First-principles data

- Al2GeS [I-42d], -0.5% biaxial strain in the (110) plane: DFT (PBEsol) lowest optical phonon at the zone centre (negative if imaginary) 86.25 cm⁻¹
- 3R-CoAgO2: r2SCAN+U distance to the next valence band 0.83 eV
- ordered Mg0.25Zn0.75O [Pmn21], Mg-on-Zn antisite (MgZn), 4b site (0.25, 0.33, 0.5), under growth conditions most favorable to the defect: r2SCAN with HSE06 band edges formation energy with Fermi level at valence band top (charge 0) 0.12 eV
- Al9Si2O16(BO3) [Cm]: DFT (r2SCAN) strongest infrared line 758 cm-1, strongest infrared line's intensity 2050 km/mol, total infrared intensity 24162 km/mol, highest polar longitudinal frequency 1391 cm-1
- SrHfZr2N4 [R3m]: DFT (r2SCAN) computed band gap 0.00 eV
- YbNaCs2Cl6 [Fm-3m], (001) biaxial strain, ε = +2.4%: PET-OMat-S (machine-learned potential) volume 32.8 Å³/atom
- ZrSc2P2 [P4/mbm]: DFT (r2SCAN) nearest neighbours (Sc–P) 2.67 Å, nearest neighbours (Zr–P) 2.69 Å
- IrRu2LaB2 [Cmmm]: DFT (r2SCAN) interband ε2 (0.5 eV) 23, interband ε2 (0.75 eV) 28, interband ε2 (1 eV) 33, interband ε2 (1.25 eV) 30, interband ε2 (1.5 eV) 23, interband ε2 (2 eV) 17
- WMo6Cr [P4/mmm]: DFT (r2SCAN) formation energy 0.07 eV/atom
- C2H14Mn2N2O10P2 [P1]: r2SCAN+U+rVV10 hole mass (at 3° from a) 17 m_e
- NbCdLaSrO6 [P21]: a hybrid's calculation of manganese's light (HSE06 ΔSCF on r2SCAN+U's structure, scaled to measurement) energy of Mn²⁺'s emission 1.82 eV
- MgCd2Hg2Se5 [C2]: PET-MAD-S 1.6 (machine-learned potential) formation energy -0.70 eV/atom
- a-Ta2O5-TiO2-SiO2-La2O3 (molar ratio 29.1:39.7:27.8:3.3): r2SCAN+rVV10 (remark: a learned potential made the glass; this method failed its lab check; its conductivities tend to be low) Allen-Feldman thermal conductivity at 300 K 0.729 W/(m K), thermal diffusivity at 300 K 0.330 mm²/s
- InZnAsTe [R3m], fixed ZnInAsSe cell: hybrid DFT (HSE06) mean distance to the nearest neighbour 2.470 Å, mean distance from the Te site to its 4 nearest neighbours 2.626 Å
- IrCrGdO6 [P-31c]: r2SCAN+U electrons per atom (filled shells, Gd 5d) 1.0, band centre from the valence band top (filled shells, Gd 5d) -4.04 eV, electrons per atom (filled shells, Gd 4f) 7.1, band centre from the valence band top (filled shells, Gd 4f) -3.50 eV, electrons per atom (filled shells, Cr 3d) 4.0, band centre from the valence band top (filled shells, Cr 3d) -2.53 eV
- Ba3Sb2O6 [C2/m]: r2SCAN with spin–orbit coupling r2SCAN gap with the coupling 1.57 eV
- Im-3m Li(110) on Pm-3m ZrRh3(110), fit 2: r2SCAN+rVV10 work of separation 2.77 J/m², shortest distance across 2.45 Å, contact potential -1.10 eV
- AsSF [P21/m]: r2SCAN+rVV10 and r2SCAN hole Frohlich coupling 1.66, hole polaron binding 68 meV, hole polaron mass 1.9 m_e, mean longitudinal polar phonon 37 meV
- V2MnMgO6 [Cm]: r2SCAN+U shifted to the HSE06 gap onset of direct absorption at 1 per μm 3.52 eV, computed onset above band gap 0.01 eV, onset of direct absorption at 10 per μm 4.28 eV, direct absorption at 589 nm 0.00 per μm, efficiency of an ideal solar cell 0.5 μm thick by direct absorption 1.1 %
- Al2GaInN4 [P-42m], under an applied pressure of 2.5 GPa: DFT (LDA) computed smallest direct gap 2.140 eV
- GdZn3O4 [P-1]: DFT (r2SCAN) volume 13.2 Å³/atom
- PtBa2Ge3 [P6/mmm]: DFT (r2SCAN) bulk modulus 56 GPa
- TaLi7O6 [R3]: DFT (r2SCAN) static dielectric constant 12.3
- MgCaGe2O6 [C2/c], negative charge carriers (e⁻): r2SCAN with spin–orbit coupling Seebeck coefficient at 600 K (doping 1e+18 per cm³) -468 μV/K, Seebeck coefficient at 600 K (doping 1e+19 per cm³) -273 μV/K, Seebeck coefficient at 600 K (doping 1e+20 per cm³) -107 μV/K